1. W(110) on corundum-type Al2O3(0001): r²SCAN+rVV10 (remark: this method failed a lab check: a work of adhesion's change between two substrates) interfacial work of separation 1.37 J m⁻², Wad (capped at 2γ_metal) 1.37 J m⁻², θc 131 deg
2. Li3NiCoMnO6 (C2): r²SCAN+U, harmonic (remark: without LO-TO splitting) highest-frequency Γ mode without LO–TO splitting 610 1/cm
3. V4FeRh (P4/mmm): r2SCAN meta-GGA ε1 at 633 nm 2.6, Im(ε) at 633 nm 32
4. NbS2 (niobium disulfide) (Cmcm): r²SCAN+rVV10 E_hull 0.0 meV per atom, D_calc 4.44 g cm⁻³; vs observed: NbS2 (phase not stated): density = 4.4 g/cm³
5. Mn5Fe (Cmmm), (010) face: r2SCAN meta-GGA adsorption energy E_ads of H at the r2SCAN level -0.67 eV, adsorption energy E_ads of N at the r2SCAN level -1.83 eV, difference in adsorption energies (H minus N) at the r²SCAN level 1.15 eV
6. BaNb2O6 (barium metaniobate) (Pbam): r2SCAN meta-GGA peak center of the strongest Raman line 714 1/cm, strongest Raman peak area as % of total spectral area 24, Raman scattering efficiency S of the strongest mode 730 ×10⁻⁹ per cm per sr, total Raman efficiency S_tot 3000 ×10⁻⁹ per cm per sr, ⟨ε∞⟩ 4.86
7. β-tungsten disilicide: r2SCAN meta-GGA C11 466 GPa, C12 82.7 GPa, C13 150 GPa, C33 449 GPa, C44 156 GPa
8. WC (tungsten carbide) (P213): rSCAN cell volume per atom 10.5 Å3/atom; vs observed: WC (P-6m2): volume = 10.32 Å³/atom (diffraction)